Simulation summary

Tl3Sr2PaO6 [C2/m] was studied in r2SCAN, where its conduction-band density-of-states effective mass equals 0.98 m_0, its conduction-band effective DOS at 300 K equals 2.4e+19 cm^-3, its energy separation to the next conduction band equals 0.89 eV, its effective mass of holes equals 1.2 m_0, its effective hole mass for density of states calculations equals 2.9 m_0 and its valence-band effective DOS at 300 K equals 1.3e+20 cm^-3.
Within r2SCAN, BaAlSn3 [C2/m] is found to have a net spin moment of 0.00 Bohr magnetons per atom.
Zr5Co2Pd [I4/mcm] was studied in r2SCAN, where its heat of formation equals -0.28 eV per atom.
Within HSE06, Ga13Si14Te73 glass (remark: a learned potential made the glass) is found to have a calculated electronic band gap ignoring tail states of 1.405 eV.
Fe2Pd5Pt2 [C2/m] was studied in r2SCAN, where its E_compound − E_competing phases equals 45 meV atom⁻¹.
Within a fit to the RPA's screening (on r2SCAN's bands), Bi2O3 [P62] is found to have a range-separation parameter μ of 1.17 Å⁻¹.
Va_As in wurtzite aluminum arsenide [P63mc] was studied in r2SCAN with HSE06 band edges (remark: further charges may be stable), where its (+3/+1) level relative to the valence band maximum equals 0.18 eV, its (+3/+1) level's depth below the conduction band minimum equals 2.21 eV, its (+1/0) level relative to the valence band maximum equals 1.25 eV, its (+1/0) level's depth below the conduction band minimum equals 1.14 eV, its (0/−1) level relative to the valence band maximum equals 1.32 eV and its (0/−1) level's depth below the conduction band minimum equals 1.07 eV.
Within r2SCAN, T′-praseodymium cuprate is found to have a volume per atom of 14.0 Å³ per atom. Experiment gives it a volume of 13.69 Å³/atom (diffraction).
Within r2SCAN, Ni3Ir [C2/m] is found to have an Ir magnetic moment of 0.57 μB.
CrFe3Rh12 [P4/mmm] was studied in r2SCAN, where its electric field gradient V_zz at Cr equals -0.29 ×10²¹ V/m², its η_Q(Cr) equals 0.00, its unsigned quadrupole coupling constant (QCC) of Cr equals 1.05 MHz and its Cr NQR frequency ν_NQR (highest line) equals 0.525 MHz.
Within r2SCAN, Nd2Mn3Cu9As7 [P-6] (remark: 4f moments left out; the magnetic order is undecided) is found to have a maximum local moment m_max of 4.12 μB, a μ_0M of 0.17 T, a magnitude of the spin polarization at the Fermi level of 6 % and a FM stabilisation energy against the most favourable competing order of -108 meV per magnetic atom.
The (0001) face of CaZn2N2 [P-3m1] (Zn-terminated, with N beneath) was studied in r2SCAN, where its surface energy equals 0.93 J/m2.